First-principles data

| Formula | Symmetry | experimental value | Method | Result |
|---|---|---|---|---|
| YFe$_3$ | R$\bar{3}$m | saturation moment per atom = 1.33 μB (2 K, SQUID magnetometry) | rVV10 | net magnetization 1.3 Bohr magnetons per atom |
| Li$_2$CaPbBr$_6$ | R3 | - | r2SCAN+rVV10 | theoretical band-gap energy 3.9 eV |